Calculated properties

Formula; Symmetry; System; Method; Remark; Result; observed
Bi1 In2 Pd9; #123; -; r²SCAN; -; average volume per atom 16.4 A^3/atom; -
Pt3 Sn4; #166; -; r²SCAN; -; "superconducting pairing gap 0.043 meV; London penetration length 39 nm; coherence length in the superconducting state 3300 nm; electronic specific heat coefficient γ including electron-phonon enhancement 7.3 mJ/(K² mol of formula units); total DOS at the Fermi level (both spins) 0.31 per eV per atom; ħΩ_p 6.1 eV"; -
Si(100) contacted by VSb₂; -; -; r²SCAN; -; interfacial energy per unit area (γ_int) 0.81 J/m^2; -
Zr2Ru3Bi2; R3m; -; r²SCAN; -; formation enthalpy -0.38 eV per atom; -
copper(I) oxide (Cu₂O); #11; holes; r2SCAN + SOC; The undoped crystal's own electrons and holes change the coefficient by 10 μV/K or more up to 10²⁰ per cm³ at 300 K, up to 10²⁰ at 600 K and up to 10²¹ at 900 K, and the second set's often at heavier doping and lower temperature too. Those values, of which some even have their sign reversed, hang on the overlap, and on giving electrons and holes the same relaxation time. r2SCAN can close a real gap. HSE06 gives these bands a gap of 0.35 eV; "maximum S²σ/τ at 300 K 7.8 ×10¹⁰ W/(m K² s); maximum S²σ/τ at 600 K 20 ×10¹⁰ W/(m K² s); maximum S²σ/τ at 900 K 31 ×10¹⁰ W/(m K² s)"; -
NiAs-type niobium monosulfide; -; -; HSE06; -; calculated E_gap 0.00 eV; -
rock salt barium telluride; -; -; r2SCAN+rVV10; -; "one-dimensional r.m.s. amplitude of vibration of barium atoms at 298 K 0.115 Å; one-dimensional r.m.s. amplitude of vibration of tellurium atoms at 298 K 0.115 Å"; -
CaYAu3; Cmcm; -; r²SCAN; -; "electric field gradient V_zz at Ca 0.07 ×10²¹ V/m²; calcium electric field gradient (EFG) asymmetry parameter 0.45; abs(C_Q) for Ca 0.070 MHz; max. NQR freq. (Ca) 0.015 MHz; electric field gradient V_zz at Y 2.86 ×10²¹ V/m²; yttrium electric field gradient (EFG) asymmetry parameter 0.21"; -
Br8 Ge3 Mg1; #166; -; r2SCAN+rVV10; -; "minimum Mg–Br interatomic distance 2.69 Å; minimum Ge–Br interatomic distance 2.80 Å"; -
amorphous La₂O₃-Nb₂O₅-HfO₂ (29.7 mol% La₂O₃ and 26.6 mol% Nb₂O₅, balance HfO₂); -; -; r2SCAN+rVV10; "a learned potential made the glass; this method failed its lab check; its conductivities tend to be low"; "κ_AF at 300 K 0.735 W/(m·K); thermal diffusivity D at T = 300 K 0.323 mm²/s"; -
cubic boron phosphide; -; -; PBE0; -; calculated E_g^dir 5.067 eV; BP (F-43m): smallest direct gap 4.25 eV (film, photo- and electroreflectance)
In1 Pd14 Sb1; #123; -; r²SCAN; -; electronic density of states N(E_F) with SO coupling 0.88 per eV per atom; -
C₂H₅N₄Cl; #4; -; r2SCAN+rVV10; -; K_0 15 GPa; -
H6 Li1 Sr2 Tc1; #164; -; r²SCAN; -; K_0 38 GPa; -
Cu2 Ge2 Y1; #139; -; r²SCAN; -; "mass per unit volume 7.19 g/cm^3; ΔE vs. competing phases -46 meV/atom; E_coh 4.49 eV per atom; Fermi-level density of states 0.22 per eV per atom"; -
Cs2 K2 P2 Zn1; #166; under biaxial strain of +1.5% in the (112̄0) plane, other dimensions fixed; WC; -; "total energy per atom referenced to zero strain 2.134 meV/atom; mean biaxial stress (tension positive) 0.584 GPa"; -